Calculations on cubic carbon in Fd-3m ((110) plane strained biaxially by -1.5%) with PBEsol yield an average volume per atom of 5.5 Å^3/atom. Measurements on unstrained C (Fd-3m) find a volume of 5.67 Å³/atom (diffraction). With r2SCAN, we obtain for the (100) surface of TiIrGe in Pnma (ending in Ti over Ir) a displacement of surface titanium atoms away from the middle of the slab of -0.47 angstrom. Calculations on rhombohedral Ba₆Ni₅O₁₅ (barium nickel oxide) in R32 (external pressure of 3 GPa) with r2SCAN yield a largest local spin magnetic moment μ_spin of 1.614 μ_B. With r²SCAN+U, we obtain for Ca2VO4 in Pbam a dNN(V–O) of 1.84 angstrom and a dNN(Ca–O) of 2.32 angstrom.